DFT (PBEsol) run on Ce2CuRuSi2 (P-4m2), +0.75% biaxial strain in the (001) plane (remark: doubtful) finished: density of states within about 0.2 eV of the Fermi level = 2.359 states/eV per atom
DFT (PBEsol) run on tetragonal Zr₂Si (dizirconium silicide) (I4/mmm), (1 0 0) surface plane, 9.7 Å thick film finished: density of states within about 0.2 eV of the Fermi level = 0.995 states/eV per atom
WC run on tetragonal Pt₂AuIn (P4/mmm) finished: density of states within about 0.2 eV of the Fermi level = 0.183 states/eV per atom, mean Fermi velocity = 4.962 10⁵ m/s
HSE06 hybrid DFT run on Heusler Co₂MnGa, uniaxial [111] strain of +4.5% finished: density of states within about 0.2 eV of the Fermi level = 0.252 states/eV per atom, spin polarisation near the Fermi level = 0.03 %, largest spin moment on one atom = 4.053 μB; vs lab value: unstrained Co2MnGa (L21, Fm-3m): ordered moment 3 μB (for Mn)
HISS run on hexagonal Sc₂GeS (P6₃/mmc) finished: density of states within about 0.2 eV of the Fermi level = 0.123 states/eV per atom, shear modulus (Hill average) = 51.81 GPa, Young's modulus (Hill average) = 129.8 GPa, elastic constant C11 = 143.8 GPa, elastic constant C12 = 55.74 GPa, elastic constant C13 = 49.63 GPa
r2SCAN meta-GGA run on TiAl₃ (titanium trialuminide), thin film exposing the (111) face, approx. thickness 11 Å, Ir instead of the outermost Al finished: density of states within about 0.2 eV of the Fermi level = 0.659 states/eV per atom
SCAN run on cubic In (indium) (Im3̄m) finished: density of states within about 0.2 eV of the Fermi level = 0.443 states/eV per atom, mean Fermi velocity = 15.68 10⁵ m/s
HSE06 hybrid DFT run on trigonal MgLaPt₂P₂ (P3̄m1), cell parameters taken from MgLaNi₂P₂ finished: density of states within about 0.2 eV of the Fermi level = 0.304 states/eV per atom
DFT-LDA run on CaLaSe2 (P4/mmm) finished: density of states within about 0.2 eV of the Fermi level = 0.329 states/eV per atom, mean Fermi velocity = 7.108 10⁵ m/s
MS-PBEl run on rhombohedral GeSn₆C (R3m) finished: density of states within about 0.2 eV of the Fermi level = 0.294 states/eV per atom
DFT (PBEsol) run on tetragonal Nb₂In (I4/mmm) finished: density of states within about 0.2 eV of the Fermi level = 0.889 states/eV per atom, mean Fermi velocity = 3.302 10⁵ m/s, shear modulus (Hill average) = 67.03 GPa, Young's modulus (Hill average) = 174.2 GPa, elastic constant C11 = 213.3 GPa, elastic constant C12 = 146.5 GPa
rev-vdW-DF2 run on monoclinic PtV₂Te₆ (C2/m) finished: density of states within about 0.2 eV of the Fermi level = 0.709 states/eV per atom
rev-vdW-DF2 run on cubic Li₂IrSb (F4̄3m) finished: density of states within about 0.2 eV of the Fermi level = 0.481 states/eV per atom, mean Fermi velocity = 6.568 10⁵ m/s
HSE06 hybrid DFT run on Ta2Pt3 (I4/mmm) finished: density of states within about 0.2 eV of the Fermi level = 0.561 states/eV per atom
HSE06 hybrid DFT run on orthorhombic WNb₂CN₂ (Amm2) finished: density of states within about 0.2 eV of the Fermi level = 0.044 states/eV per atom
optPBE-vdW run on (1 1 0) tetragonal HfTiMoNi surface (P4mm), 11.2 Å thick film finished: density of states within about 0.2 eV of the Fermi level = 1.142 states/eV per atom
DFT (PBEsol) run on tetragonal MgScSi₆ (P4/mmm) finished: density of states within about 0.2 eV of the Fermi level = 0.358 states/eV per atom
r²SCAN+rVV10 run on tetragonal Fe₂Al₃ (I4/mmm) (remark: doubtful) finished: density of states within about 0.2 eV of the Fermi level = 0.832 states/eV per atom
vdW-DF-C09 run on monoclinic PtNb₂S₄Se₂ (C2/m) finished: density of states within about 0.2 eV of the Fermi level = 0.185 states/eV per atom
MS-B86bl run on UFeAs2 (P4/nmm), +2% uniaxial strain along [100] finished: density of states within about 0.2 eV of the Fermi level = 1.239 states/eV per atom, spin polarisation near the Fermi level = 36.39 %, largest spin moment on one atom = 0.748 μB
r2SCAN meta-GGA run on monoclinic InSbTe₄ (C2/m) finished: density of states within about 0.2 eV of the Fermi level = 0.533 states/eV per atom
HISS run on rhombohedral Cd₂Ni₃Si (R3̄m) finished: density of states within about 0.2 eV of the Fermi level = 0.216 states/eV per atom
r2SCAN meta-GGA run on tetragonal BaCuAg₂In (I4mm), uniaxial ε_[001] = +3%, ε⊥ = 0 finished: density of states within about 0.2 eV of the Fermi level = 0.504 states/eV per atom, energy relative to the unstrained cell = 4.400 meV/atom, uniaxial stress, positive in tension = 1.903 GPa
vdW-DF3-opt2 run on Pd2Au6Al, (100) film, about 14 Å thick (on the ordered crystal's own axes), with Pt for the outermost Au finished: density of states within about 0.2 eV of the Fermi level = 0.406 states/eV per atom
r2SCAN meta-GGA run on cubic TiNb₂V (F4̄3m) (remark: doubtful: the cells may be in different spin or electronic states, so their differences needn't come from the stated change) finished: density of states within about 0.2 eV of the Fermi level = 1.845 states/eV per atom
rVV10 run on orthorhombic HfIrCu (Cmcm), -1.5% biaxial strain parallel to (010) finished: density of states within about 0.2 eV of the Fermi level = 0.528 states/eV per atom
MS0 run on rhombohedral Ti₃Nb₃Pt₂ (R32) finished: density of states within about 0.2 eV of the Fermi level = 0.589 states/eV per atom
AM05 run on tetragonal SrLiZn (P4/nmm), cell parameters taken from SrMgZn finished: density of states within about 0.2 eV of the Fermi level = 0.821 states/eV per atom
r²SCAN+SOC run on Sc2Pd2Pb (P4/mbm), -1.5% biaxial strain in the (110) plane (remark: doubtful) finished: density of states within about 0.2 eV of the Fermi level = 0.438 states/eV per atom
optB86b-vdW run on tetragonal Ta₃Nb₄ (I4/mmm), +1.5% biaxial strain parallel to (110), zero out-of-plane strain finished: density of states within about 0.2 eV of the Fermi level = 1.569 states/eV per atom
v2-sregTM run on L12 CrPt₃, +2.25% biaxial strain parallel to (110), zero out-of-plane strain finished: density of states within about 0.2 eV of the Fermi level = 1.295 states/eV per atom, mean Fermi velocity = 2.742 10⁵ m/s, spin polarisation near the Fermi level = 50.83 %, largest spin moment on one atom = 2.935 μB; vs lab value: unstrained CrPt3 (Pm-3m): ordered moment 2.88 μB (for Cr, polarized neutron diffraction)
DFT (PBEsol) run on rhombohedral Ti₂CAs (R3̄m) finished: density of states within about 0.2 eV of the Fermi level = 0.773 states/eV per atom, mean Fermi velocity = 2.981 10⁵ m/s, shear modulus (Hill average) = 44.72 GPa, Young's modulus (Hill average) = 123.5 GPa, elastic constant C11 = 219.1 GPa, elastic constant C12 = 176.0 GPa